r2SCAN+rVV10 shifted to the HSE06 gap run on monoclinic C6H2PO2F5 [P21] finished: onset of direct absorption at 1 per μm = 5.11 eV, calculated onset above band gap = 0.07 eV, onset of direct absorption at 10 per μm = 5.11 eV, direct absorption at 589 nm = 0.00 per μm, efficiency of an ideal solar cell 0.5 μm thick by direct absorption = 0.0 %
DFT (r2SCAN) run on RaZnAsF [P4/nmm] finished: formation energy = -2.04 eV/atom
DFT (r2SCAN) run on monoclinic Zr8Co2Pd intermetallic [C2/m] finished: field gradient Vzz (Co) = 5.29 ×10²¹ V/m², field gradient's asymmetry (Co) = 0.68, quadrupole coupling size (Co) = 53.7 MHz, highest NQR line (Co) = 10.9 MHz, field gradient Vzz (Pd) = -6.01 ×10²¹ V/m², field gradient's asymmetry (Pd) = 0.50
r2SCAN+rVV10 run on orthorhombic C8H5F6NO4S2 [Fdd2] finished: field gradient Vzz (N) = -11.4 ×10²¹ V/m², field gradient's asymmetry (N) = 0.24, quadrupole coupling size (N) = 5.63 MHz, highest NQR line (N) = 4.56 MHz, field gradient Vzz (S) = 5.99 ×10²¹ V/m², field gradient's asymmetry (S) = 0.53
r2SCAN with the coupling to phonons run on monoclinic Ca4ZnSi7 (calcium zinc silicide) [C2] finished: Sommerfeld coefficient γ in r2SCAN, with any correction for spin-orbit coupling = 9.95 mJ/(mol K²)
DFT (r2SCAN) run on hexagonal Sc6RuTe2 (scandium ruthenium telluride) [P-62m] (remark: elastically unstable) finished: elastic constant (C11) = 88.8 GPa, elastic constant (C12) = 95.7 GPa, elastic constant (C13) = 45.7 GPa, elastic constant (C33) = 120 GPa, elastic constant (C44) = 55.5 GPa
DFT (r2SCAN) run on tetragonal barium manganese arsenide [I4/mmm] finished: largest atomic moment = 3.94 μB, magnetisation = 0.00 T, lead of parallel spins over the best other order = -441 meV per magnetic atom [expt.: ordered moment 3.88 μB (tetragonal ThCr2Si2-type, for Mn, 10 K, neutron powder diffraction)]
r2SCAN+rVV10 run on tetragonal Zr3Te2 (zirconium telluride) [I4/mmm] finished: states at the Fermi level = 0.37 per eV per atom
DFT (r2SCAN) run on monoclinic Sr2Fe2Ge2C [C2/m] finished: Curie Weiss temperature = -810 K
B3LYP run on pyrite-type ruthenium disulfide, geometry: r2SCAN finished: calculated least direct gap = 2.57 eV [expt.: smallest direct gap 1.85 eV]
mBEEF run on orthorhombic NbRuIrCo intermetallic [Pmmm] finished: volume = 13.4 Å³/atom
r2SCAN+rVV10 shifted to the HSE06 gap run on trigonal KUTaS6 (potassium uranium tantalum sulfide) [P312] finished: refractive index at 589 nm (across c) = 3.74, refractive index at 589 nm (along c) = 2.60
r2SCAN with HSE06 band edges run on trigonal Li3HoSb2 (lithium holmium antimonide) [P-3m1], antisite Li on the Ho sublattice (LiHo), under the most favorable growth conditions for the defect (remark: further charges may be stable) finished: formation energy with Fermi level at valence band top (charge 0) = 0.24 eV, formation energy with Fermi level at valence band top (charge -1) = 0.24 eV, formation energy with Fermi level at valence band top (charge -2) = 0.26 eV
r2SCAN and r2SCAN+rVV10 run on monoclinic CaY2Te4 (calcium yttrium telluride) [P2/m] finished: static dielectric constant = 14.4
hybrid DFT (HSE06) run on Ag2HgSiS4 [Pmn21], S vacancy, site 2a at 0 0.39 0.87 (remark: further charges may be stable) finished: transition level above valence band (+2/0) = 0.64 eV, transition level below conduction band (+2/0) = 1.02 eV
DFT (r2SCAN) run on monoclinic Cu2TeS3 [Cc] finished: band centre from the valence band top (filled shells, S 3p) = -3.97 eV
DFT (r2SCAN) run on NaCl-type ThGe finished: bulk modulus = 91 GPa
r2SCAN+rVV10 run on MgAl2O4(110) (Fd-3m)/ZnGa2O4(110) (Fd-3m) interface finished: work of separation = 4.19 J/m², shortest distance across = 1.92 Å, interface dipole = -0.888 eV
r2SCAN+Gutzwiller run on VCrMn4Co6B6 [Pmm2] finished: mass enhancement by the Gutzwiller approximation = 1.18, root-mean-square local moment along one axis by the Gutzwiller approximation, on the most magnetic site = 1.86 μB
DFT (r2SCAN) run on triclinic magnesium pyrovanadate [P-1], O 1s level, reference: IrO2, in space group 136 finished: binding energy from the valence band top = 527.92 eV, binding energy shift = -2.08 eV, initial state part of the shift = -3.55 eV, screening part of the shift = 1.47 eV
DFT (r2SCAN) run on Zn0.25Mg0.75GeAs2 [I-42d], statistically disordered mixed crystal finished: formation energy = -0.32 eV/atom
hybrid DFT (HSE06) run on CuMgBr4 [C2/m] finished: calculated least direct gap = 1.63 eV
r2SCAN+rVV10 with HSE06 band edges run on monoclinic AsS2 [P21], vacant S site (VS), Wyckoff position 2a at (0.4, 0.82, 0.25), chemical potentials most favourable to the defect (remark: further charges may be stable; From another starting structure this defect rearranged the whole cell, so a lower form exists, its energies are upper limits, and its levels may be wrong) finished: formation energy with Fermi level in mid gap = 0.20 eV
DFT (r2SCAN) run on tetragonal LiCaMnH8 (lithium calcium manganese hydride) [I-4] finished: mean Bader basin volume (Li) = 3.8 Å³, mean Bader basin volume (Ca) = 13.2 Å³, mean Bader basin volume (Mn) = 9.5 Å³, mean Bader basin volume (H) = 8.2 Å³